First-principles data

WC-type HfS / PBEsol / lowest optical phonon at the zone centre (negative if imaginary) 314.7 cm⁻¹ / mean linear thermal expansion coefficient at 300 K 6.610 10⁻⁶/K / mean Grüneisen parameter at 300 K 1.489 / heat capacity at constant pressure at 300 K 44.84 J/(mol K) / entropy at 298.15 K 52.40 J/(mol K)
CaPd2Ge2 (I4/mmm) / PBEsol / lowest optical phonon at the zone centre (negative if imaginary) 78.03 cm⁻¹ / mean linear thermal expansion coefficient at 300 K 15.56 10⁻⁶/K / mean Grüneisen parameter at 300 K 2.081 / heat capacity at constant pressure at 300 K 124.50 J/(mol K) / entropy at 298.15 K 187.15 J/(mol K); vs lab value: heat capacity = 123 J/(mol K) (ThCr2Si2-type tetragonal, single crystal, 300 K, relaxation calorimetry)
Ga2InP3 (P3m1, no. 156) / PBEsol / lowest optical phonon at the zone centre (negative if imaginary) 56.32 cm⁻¹ / mean linear thermal expansion coefficient at 300 K 4.694 10⁻⁶/K / thermal expansion coefficient across the c axis at 300 K 4.893 10⁻⁶/K / thermal expansion coefficient along the c axis at 300 K 4.296 10⁻⁶/K / mean Grüneisen parameter at 300 K 0.639 / heat capacity at constant pressure at 300 K 133.20 J/(mol K)
CdHgS2 (R3m, no. 160) / PBEsol / lowest optical phonon at the zone centre (negative if imaginary) 30.39 cm⁻¹ / mean linear thermal expansion coefficient at 300 K 3.541 10⁻⁶/K / mean Grüneisen parameter at 300 K 0.419 / heat capacity at constant pressure at 300 K 93.40 J/(mol K) / entropy at 298.15 K 159.12 J/(mol K)
AlB2-type MgB2 (P6/mmm) / PET-OMAD-S (machine-learned potential) / lowest optical phonon at the zone centre (negative if imaginary) 326.8 cm⁻¹ / mean linear thermal expansion coefficient at 300 K 5.572 10⁻⁶/K / thermal expansion coefficient across the c axis at 300 K 5.252 10⁻⁶/K / thermal expansion coefficient along the c axis at 300 K 6.212 10⁻⁶/K / mean Grüneisen parameter at 300 K 0.887 / heat capacity at constant pressure at 300 K 48.15 J/(mol K); vs lab value: linear thermal expansion coefficient = 8.1 10⁻⁶/K, linear thermal expansion coefficient = 5.4 10⁻⁶/K (in the basal plane, 250 K, neutron powder diffraction), linear thermal expansion coefficient = 11.4 10⁻⁶/K (AlB2 type, along c, 298 K), heat capacity = 11.43 cal/(mol K) (293 K)
CaF2 (Fm-3m, no. 225), pressurized to 4 GPa / PBEsol / lowest optical phonon at the zone centre (negative if imaginary) 279.2 cm⁻¹ / mean linear thermal expansion coefficient at 300 K 14.79 10⁻⁶/K / mean Grüneisen parameter at 300 K 1.656 / heat capacity at constant pressure at 300 K 65.94 J/(mol K) / entropy at 298.15 K 64.92 J/(mol K); vs lab value: CaF2 (Fm-3m) at ambient pressure: linear thermal expansion coefficient = 19.6 10⁻⁶/K (295 K), Grüneisen parameter = 1.9 (298 K, from thermal expansion, thermal and elastic data); CaF2 (fluorite, Fm-3m) at ambient pressure: heat capacity = 67.03 J/(mol K) (298 K), standard entropy = 68.87 J/(mol K) (298.15 K)
Li2AuIn (F-43m, no. 216) / PET-OMAD-S (machine-learned potential) / lowest optical phonon at the zone centre (negative if imaginary) 118.3 cm⁻¹ / mean linear thermal expansion coefficient at 300 K 20.75 10⁻⁶/K / mean Grüneisen parameter at 300 K 1.669 / heat capacity at constant pressure at 300 K 93.76 J/(mol K) / entropy at 298.15 K 136.96 J/(mol K)
Heusler HfPd2Al (Fm-3m) / PBEsol / lowest optical phonon at the zone centre (negative if imaginary) 81.45 cm⁻¹ / mean linear thermal expansion coefficient at 300 K 11.77 10⁻⁶/K / mean Grüneisen parameter at 300 K 2.441 / heat capacity at constant pressure at 300 K 99.56 J/(mol K) / entropy at 298.15 K 164.76 J/(mol K); vs lab value: linear thermal expansion coefficient = 14 10⁻⁶/K (cubic Heusler, 293 to 723 K, high-temperature powder x-ray diffraction)